First-principles data

formula & symmetry & experiment & theory & result \\
\hline
Au1 Co1 Se3 Sn1 & Cmcm & - & r²SCAN & largest sphere-integrated spin magnetic moment 0.82 μB; energy by which the best altermagnetic configuration is favored over the best non-altermagnetic one -131 meV per magnetic atom \\
Cl2 Mn3 O8 Sr4 & I4/mmm & - & r²SCAN+U & largest sphere-integrated spin magnetic moment 3.20 μB \\
Tl2NiCrF6 & I4/mmm & - & r²SCAN+U & largest sphere-integrated spin magnetic moment 3.12 μB \\
Cr2MnIr9 & P-1 & - & r²SCAN & largest sphere-integrated spin magnetic moment 3.38 μB \\
Cl3 Co1 Rb1 & P6$_3$/mmc & ordered moment = 3.19 μB (for Co, 1.5 K, neutron powder diffraction) & r²SCAN+U+rVV10 & largest sphere-integrated spin magnetic moment 2.66 μB; energy by which the best altermagnetic configuration is favored over the best non-altermagnetic one -0.7 meV per magnetic atom \\
Na2MnF5 & P21/c & - & r²SCAN+U & largest sphere-integrated spin magnetic moment 3.29 μB; avg. spin splitting (VBM − 1 eV to VBM) 0.003 eV; average spin splitting in the lowest 1 eV of unoccupied states 0.00 eV; energy by which the best altermagnetic configuration is favored over the best non-altermagnetic one 0.0 meV per magnetic atom \\
Co1 Ge1 Pt2 & Fmmm & - & r²SCAN & largest sphere-integrated spin magnetic moment 1.71 μB \\
Ba3 Ce1 In1 S6 & R$\bar{3}$c & - & r²SCAN+rVV10 & largest sphere-integrated spin magnetic moment 0.99 μB \\